melilite-type Ba$_2$FeGe$_2$O$_7$ by r2SCAN+U => root-mean-square displacement of Ba along one axis at 298 K 0.098 Å, root-mean-square displacement of Fe along one axis at 298 K 0.097 Å, root-mean-square displacement of Ge along one axis at 298 K 0.080 Å, root-mean-square displacement of O along one axis at 298 K 0.112 Å
Sr$_6$HoSc(BO$_3$)$_6$ (R-3) by r2SCAN meta-GGA => rms displacement of B along c at 298 K 0.076 Å, rms vibrational amplitude of boron in a direction perpendicular to c at 298 K 0.079 Å, rms displacement of O along c at 298 K 0.089 Å, rms vibrational amplitude of oxygen in a direction perpendicular to c at 298 K 0.099 Å
YTaFe$_2$Ru$_2$Sn$_2$ (P-4m2) by r2SCAN meta-GGA => net magnetic moment μ 0.0 μ_B/atom
Fm-3m Pt(100) on P63/mmc NiSb(0001), fit 3 by r2SCAN+rVV10 => minimum interfacial distance 2.33 Å, contact potential difference 1.27 eV
Sc3SbPO (P21/m) by r2SCAN meta-GGA => mean ε2 over 800–2500 nm (interband only, no Drude term) 9.6
AlBiO$_3$ (C2/m) by DD-RSH-CAM => theoretical bandgap energy 4.4 eV
calcium titanate (Cmcm), mobile electrons by r2SCAN + SOC => thermopower at 300 K for a doping level of 1e+18 cm⁻³ -582 μV K⁻¹, thermopower at 300 K for a doping level of 1e+19 cm⁻³ -386 μV K⁻¹, thermopower at 300 K for a doping level of 1e+20 cm⁻³ -205 μV K⁻¹, thermopower at 300 K for a doping level of 1e+21 cm⁻³ -79 μV K⁻¹
Ru$_3$P$_4$ (P2$_1$/m) by r2SCAN+rVV10 => crystal density 7.07 g/cm3, E$_{hull}$ (compound itself excluded from the hull) 139 meV/atom, cohesive energy 5.42 eV atom⁻¹, density of states at the Fermi level 0.31 per eV per atom
C$_4$H$_8$ClN$_3$O (P2$_1$/c) by r2SCAN+rVV10 => number of electrons in occupied 2p states per C atom 2.4, VBM-referenced center of mass of the occupied C 2p partial DOS -5.54 eV, number of electrons in occupied 1s states per H atom 0.6, VBM-referenced center of mass of the occupied H 1s partial DOS -5.82 eV, number of electrons in occupied 2p states per O atom 4.6, VBM-referenced center of mass of the occupied O 2p partial DOS -3.02 eV
C$_4$H$_5$N$_2$O$_3$P (P2$_1$/c), under 4 GPa pressure by r2SCAN+D3(BJ) => longest N–neighbour distance in the first coordination sphere 1.341 Å, relative volume change -17.37 %
aluminum nitride (F-43m) by mBEEF => mean atomic volume 10 Å³ per atom; vs expt.: AlN (P63mc): volume = 10.43 Å³/atom (diffraction)
HfO(CO$_3$) (P-1) by r2SCAN+rVV10 => E$_f$ -2.6 eV atom⁻¹